First-principles data

Q: What does r2SCAN give for orthorhombic LaO₃ in Cmcm?
A: The mean phonon frequency (La) is 135 cm-1 and the mean phonon frequency (O) is 378 cm-1.

Q: What does r2SCAN give for cubic HfRu₂Ge in Fm3̄m?
A: The sunlight absorbed by an opaque piece is 50 %, the daylight through a 10 nm film is 16 % and the mean interband ε2 from 800 to 2500 nm is 8.6.

Task: estimate the HSE06 with r2SCAN's spin-orbit shift result for a PtTeS/Mo₀.₅W₀.₅Se₂ heterobilayer (remark: unreliable, as it has next to no gap).
Answer: computed lower sheet's gap 1.76 eV and computed upper sheet's gap 1.23 eV

Task: estimate the r2SCAN + spin-orbit coupling result for cubic Fe₄WTa in F4̄3m.
Answer: spin magnetisation 1.41 T

Q: What does r2SCAN with HSE06 band edges give for ZnTe (001) with a NbH₂ overlayer (remark: this method failed its lab check)?
A: The electron barrier is 0.99 eV and the hole barrier is 0.97 eV.

Task: estimate the LC-ωPBE result for Mg2Sc2MoWO8 in C2/m (+1.5% uniaxial strain along [010]) (remark: not the ground state).
Answer: volume 11.8 Å³ per atom

Task: estimate the r2SCAN result for CdP2 in Pna21.
Answer: electronic permittivity 8.77, ionic permittivity 1.86, refractive index 2.96, birefringence 0.125, reflectance below the gap 0.245 and electronic polarisability 12.1 Å³ per formula unit
Experiment gives CdP2 (P43212) a refractive index of 3.422 (single crystal, at 632.8 nm, in the basal plane, 293 K). Experiment gives CdP2 (tetragonal) an electronic permittivity of 8.1 (single crystal, in the basal plane, 300 K, infrared reflectivity oscillator fit).

Task: estimate the r2SCAN result for orthorhombic BeCuCsS₂ in Cmme.
Answer: mean Bader basin volume (Cs) 34.8 Å³, mean Bader basin volume (Cu) 16.4 Å³, mean Bader basin volume (Be) 2.1 Å³ and mean Bader basin volume (S) 29.5 Å³